| Crystal | Space group | Method | Remark | Result | observed |
|---|---|---|---|---|---|
| Co1 Ga1 H2 Lu1 | P6̄m2, No. 187 | r2SCAN+rVV10 | - | largest atomic moment 0.21 μB; magnetisation 0.05 T; size of the spin polarisation at Fermi level 1 %; lead of parallel spins over the best other order 10 meV per magnetic atom | - |
| H3 In1 Ti3 | Pm3̄n, No. 223 | DFT-r2SCAN | - | largest atomic moment 0.29 μB; magnetisation 0.25 T; size of the spin polarisation at Fermi level 7 %; lead of parallel spins over the best other order 11 meV per magnetic atom | - |
| O6 Ru2 Sr1 | P3̄1m, No. 162 | r2SCAN+rVV10 | - | largest atomic moment 1.40 μB; magnetisation 0.00 T; lead of parallel spins over the best other order -209 meV per magnetic atom | ordered moment 1.471 μB (for Ru, 20 K, neutron powder diffraction) |
| Fe6 N1 Rh2 | I4/mmm, No. 139 | DFT-r2SCAN | - | largest atomic moment 3.13 μB; magnetisation 1.99 T; size of the spin polarisation at Fermi level 40 %; lead of parallel spins over the best other order 118 meV per magnetic atom | - |
| F4 Li1 Mn1 | P2/c, No. 13 | r2SCAN+rVV10 | - | largest atomic moment 3.21 μB; magnetisation 0.00 T; lead of parallel spins over the best other order -1 meV per magnetic atom | - |
| Ni3 O6 Rh1 | R3, No. 146 | DFT-r2SCAN | - | largest atomic moment 1.19 μB; magnetisation 0.37 T; size of the spin polarisation at Fermi level 100 %; lead of parallel spins over the best other order 40 meV per magnetic atom | - |
| Cu2 F12 K3 Mn2 | P2, No. 3 | r2SCAN+U | - | largest atomic moment 4.08 μB; magnetisation 0.31 T; lead of parallel spins over the best other order 31.6 meV per magnetic atom | - |
| Na2Mn3O7 | P-1 | r2SCAN+rVV10 | - | largest atomic moment 2.41 μB; magnetisation 0.00 T; lead of parallel spins over the best other order -13 meV per magnetic atom | - |
| Sr2GdRuO6 | P21/c | DFT-r2SCAN | - | largest atomic moment 6.82 μB; magnetisation 0.00 T; lead of parallel spins over the best other order -35 meV per magnetic atom | - |
| Ce4 Co6 Ge6 Mg1 | Im3̄m, No. 229 | DFT-r2SCAN | the magnetic order is undecided | largest atomic moment 1.16 μB; magnetisation 0.08 T; size of the spin polarisation at Fermi level 62 % | - |
| Co1 La1 | R3̄m, No. 166 | DFT-r2SCAN | - | largest atomic moment 1.73 μB; magnetisation 0.44 T; size of the spin polarisation at Fermi level 25 %; lead of parallel spins over the best other order 22.8 meV per magnetic atom | - |
| Al1 Fe1 O4 Tl2 | I4̄, No. 82 | r2SCAN+rVV10 | - | largest atomic moment 3.68 μB; magnetisation 0.00 T; lead of parallel spins over the best other order -6 meV per magnetic atom | - |